| compound | symmetry | system | experiment | theory | remark | result |
|---|---|---|---|---|---|---|
| strontiofluorite (strontium fluoride) | - | - | - | HSEsol | - | calculated energy gap 9.0 eV |
| K2Te (potassium telluride) | Pnma, No. 62 | - | - | a learned potential, Reuss's bound at 300 K, on a structure that the potential relaxed and DFT didn't | - | bulk modulus in the Reuss approximation at 300 K computed with a machine-learned force field 13.1 GPa |
| HgInSr | P63/mmc, No. 194 | - | - | DFT-r2SCAN | - | mass per unit volume 7.67 g/cc; cohesion energy 2.12 eV per atom; DOS(EF) 0.38 per eV per atom |
| β-lithium nitride | - | - | - | DFT-r2SCAN | - | hole eff. mass (directional harmonic avg.) 1.241 m₀ |
| ordered Sb2Se2.5S0.5 | Pmn21, No. 31 | isolated sheet, 2 layers | - | MACE-MPA-0+D3(BJ) (machine-learned potential) | - | cleavage energy 0.5 J/m2 |
| Hf2CuGaSb2 | P-4m2 | - | - | r2SCAN+rVV10 | - | cell volume per atom 20 Å³/atom |
| BiMnO3 (bismuth manganite) | Pnma, No. 62 | - | BiMnO3 (perovskite): density 8.43 g/cm³ (from unit-cell volume) | r2SCAN+U | - | mass per unit volume 8.56 g/cc |
| Ga3HMo2Ti3 | P63/mcm, No. 193 | - | - | DFT-PBE | - | cell volume per atom 14 Å³/atom |
| AgPt3Zn4 | I4/mmm, No. 139 | - | - | DFT-r2SCAN | - | magnetic moment per atom 0.0 μB per atom |
| GaAlN2 | P3m1 | -1% biaxial strain in the (11-20) plane | Al0.5Ga0.5N (alloy, P63mc): electron mobility 33.6 cm²/(V s) (film, doped, 1.4e+18 carriers per cm³, 295 K, Hall mobility, van der Pauw Hall effect); Al0.5Ga0.5N (alloy, wurtzite, P63mc): hole mobility 2.7 cm²/(V s) (film, 2.2e+17 carriers per cm³, p-type, Mg-doped, on AlN/sapphire template) | PBEsol on HSE06 bands + SOC | - | electron mobility (directional average, 300 K) 998.3 cm²/(V s); average electron mobility μe parallel to the strain plane at 300 K 930.9 cm²/(V s); 300 K electron mobility, perpendicular to the plane of strain 1133 cm²/(V s); isotropically averaged hole mobility (T = 300 K) 61.29 cm²/(V s); hole mobility at 300 K averaged over directions in the strained plane 70.65 cm²/(V s); μh (300 K, perpendicular to the strained plane) 42.57 cm²/(V s) |
| rock-salt NaCl | Fm-3m | at 4 GPa | NaCl (NaCl structure, Fm-3m) at ambient pressure: band gap 8.6 eV | GW (G0W0@PBEsol) | - | calculated energy gap 8.5 eV |
| double perovskite barium magnesium tungstate | - | - | - | r2SCAN+U | - | mass per unit volume 7.19 g/cc; E_hull (compound itself excluded from the hull) -54 meV/atom |
| BaBi4Sb3 | Pm-3m, No. 221 | - | - | DFT-r2SCAN | - | cell volume per atom 36 Å³/atom |
| AlBN2 | P3m1, No. 156 | -1.2% biaxial strain in the (10-10) plane | - | AM05 | - | total energy per atom referenced to zero strain 4.348 meV/atom; mean in-plane normal stress in the tension-positive convention -7.134 GPa |
| B4Be4LaTh | P4/mmm, No. 123 | - | - | DFT-r2SCAN | - | formation energy per atom -0.1 eV per atom |
| HfSSe | P3m1, No. 156 | - | - | HSE06@PBE | - | calculated largest spacing between adjacent energy levels near the Fermi level 0.933 eV; calculated ε(lowest unoccupied) − ε(highest occupied) 0.933 eV |
| BiS (bismuth monosulfide) | C2/m, No. 12 | - | - | r2SCAN+rVV10 | - | formation energy per atom -0.2 eV per atom |
| BNNb2 | Cmcm, No. 63 | - | - | DFT-PBEsol | - | clean-limit coherence length 311 nm; product λ⟨ω²⟩ of EPC constant and mean square phonon frequency 670 meV²; relative spread of the superconducting gap Δk across the Fermi surface 272 %; London magnetic penetration depth of the defect-free crystal 49 nm; logarithmically averaged phonon energy ħω_log 25.8 meV |
| TiSiC2 | P-4m2 | - | - | PET-MAD-S 1.6 (machine-learned potential) | - | lowest optical phonon frequency at Γ (imaginary shown as negative) 294.5 1/cm; lattice thermal conductivity at 300 K, averaged over x, y and z 136.5 W/(m·K); lattice thermal conductivity perpendicular to the c axis at 300 K 151.0 W/(m·K); lattice contribution to the c-axis thermal conductivity at 300 K 107.5 W/(m·K); average lattice thermal conductivity of the isotopically pure crystal at 300 K 155.7 W/(m·K) |
| AuTaTi2 | P4/mmm, No. 123 | - | - | DFT-r2SCAN | - | mass per unit volume 11.52 g/cc; DOS(EF) 0.941 per eV per atom |
| Ac6AgIn2 | P-62m, No. 189 | - | - | DFT-r2SCAN | - | mass per unit volume 8.29 g/cc; cohesion energy 3.52 eV per atom |
| xenotime-type lutetium phosphate | - | at 12 GPa | LuPO4 (I41/amd) at ambient pressure: highest zone-centre phonon 1067 cm⁻¹ (295 K, micro-Raman) | DFT-PBEsol | without LO-TO splitting | highest phonon wavenumber at q = 0 (without LO–TO splitting) 1104 1/cm |
| MgSnYb | P63mc, No. 186 | - | - | DFT-r2SCAN | - | modulus of rigidity 35.6 GPa; Young's modulus 84 GPa |
| O4SeTeY4 | Cmmm, No. 65 | - | - | TASK | - | calculated energy gap 2.9 eV |